Reported measurements

LaNb2AgO7 (I41/acd, Z = 16, diffraction) by measurement -> unit cell volume 2580 Å³
CoSe2 (pyrite, Pa-3, Z = 4) by measurement -> unit cell volume 201 Å³
Th2CH2 (hexagonal, P-3m1, 5 atoms per cell) by measurement -> unit cell volume 79 Å³
Cu2ZnGeS4 (I-4, 16 atoms per cell, X-ray diffraction) by measurement -> unit cell volume 300 Å³